DFT results

Experiment gives RuSb2 (Pnnm) a volume of 21.05 Å³/atom (diffraction). Within rev-vdW-DF2, marcasite-type ruthenium diantimonide is found to have a volume per atom of 21.6 Å³/atom. Within r²SCAN, Mo3N4 (space group Pbcn) is found to have a volume per atom of 10.7 Å³/atom. Within r²SCAN+rVV10, PbHg4Se2Te3 (space group I-4m2) is found to have a volume per atom of 34.5 Å³/atom. Ca2FeRhO6 (space group P21/c) was studied in r²SCAN+U, where its volume per atom equals 11.2 Å³/atom. NpCuTe2 (space group P21/c) was studied in PET-OMat-S (machine-learned potential) (remark: doubtful: it relaxed to a cell whose proportions differ from the given one's by over 8%), where its volume per atom equals 26.4 Å³/atom. Sr8CoIrAu2 (space group I4/mmm) was studied in SevenNet-0 (machine-learned potential), where its volume per atom equals 36.0 Å³/atom. Within r²SCAN+rVV10, Cu2MgRe2Cl12 (space group P2) is found to have a volume per atom of 22.7 Å³/atom. Within r²SCAN, MgHfCo2 (space group Fm-3m) is found to have a volume per atom of 14.6 Å³/atom. CsBaBi (space group P4/nmm) was studied in optB88-vdW, where its volume per atom equals 56.2 Å³/atom. CuNiSbS4 (space group Imma) was studied in r²SCAN, where its volume per atom equals 18.5 Å³/atom. Within TM, TiIrGe (space group P-6m2) is found to have a volume per atom of 14.8 Å³/atom. ScZnAl2 (space group Cmcm) was studied in r²SCAN, where its volume per atom equals 16.8 Å³/atom.